Computed values

strontium silver indium germanide Sr2Ag4InGe3 (#115) | DFT (r2SCAN) | CIE L* 78 | a* value 8 | b* value 21 | CIELAB chroma C* 23
nickel iron ruthenium oxide Ni2FeRuO6 (#146) | r2SCAN+U | ΔHf -1.33 eV atom⁻¹
Li3VO4·6H2O (#146) | DFT (r2SCAN) | bulk modulus B0 43 GPa
Au2In3 intermetallic (#194) | DFT (r2SCAN) | Au 5d orbital occupancy per atom 9.6 | centre of gravity of the occupied Au 5d states with respect to the Fermi energy -5.10 eV | In 5s orbital occupancy per atom 1.3 | centre of gravity of the occupied In 5s states with respect to the Fermi energy -5.33 eV | In 5p orbital occupancy per atom 2.0 | centre of gravity of the occupied In 5p states with respect to the Fermi energy -3.49 eV
AlSiP3 (#62) | DFT (r2SCAN) | ratio of bulk to shear moduli (K/G) 1.34 | speed of sound (longitudinal) 8.13 km s⁻¹ | transverse sound velocity 4.97 km s⁻¹ | Debye sound velocity vD 5.49 km s⁻¹ | TD 626 K | minimal lattice thermal conductivity (k_min) 1.5 W/(m·K)
potassium magnesium fluoride K4Mg3F10 (#139) | hybrid DFT (HSE06) | computed bandgap energy 9.08 eV
Sr8Sb5Br (I-4) | r2SCAN+rVV10 shifted to the HSE06 gap | ordinary refractive index at 589 nm 3.89 | refractive index along the c axis at 589 nm 3.87
strontium aluminum tin oxide Sr3Al2SnO9 (#164) | hybrid DFT (HSE06) | computed band gap in one spin channel 6.02 eV
PbCsCl2Br (#127), (101) face, 9.4 Å thick | DFT (r2SCAN) | computed bandgap energy 3.57 eV [measured: bulk PbCsCl2Br (alloy, Pnma): band gap = 2.88 eV]
zinc zirconium titanium oxide Zn2ZrTiO6 (#146) | SevenNet-l3i5+D3(BJ) (machine-learned potential) | elastic stiffness constant C44 60.67 GPa | polycrystalline Poisson's ratio ν (Hill average) 0.346 | longitudinal wave velocity of the polycrystalline aggregate 6.980 km s⁻¹ | polycrystalline transverse sound velocity 3.390 km s⁻¹ | elastic Debye temperature θD 508.1 K
calcium chlorite (Ca(ClO2)2) (#68) | r2SCAN+rVV10 | ΔHf -1.01 eV atom⁻¹ [measured: Ca(ClO2)2 (phase not stated): formation enthalpy = -162.1 kcal/mol, or -1.004 eV/atom (298 K)]
ScMg2Zr4 intermetallic (#65) | DFT (r2SCAN) | slope of ln(magnetic moment) vs. ln(volume) 4.07 | bulk modulus of elasticity 58.3 GPa
CaCoF4 (I4/mcm) | r2SCAN+U | electron band mass 3.00 m_0
barium thiosilicate (Ba2SiS4) (#40) | r2SCAN+rVV10 | electron band mass 0.99 m_0
Bi2BaB4O10 (#14), Si substitutional on B, 4e site (0.22, 0.58, 0.33) | r2SCAN with HSE06 band edges | unpaired electron number in the q = +1 state 0.00 | unpaired electron number in the q = 0 state 1 | unpaired electron number in the q = -1 state 0.00
AgGaGeS4 (I-4) | DFT (r2SCAN) | ΔHf -0.56 eV atom⁻¹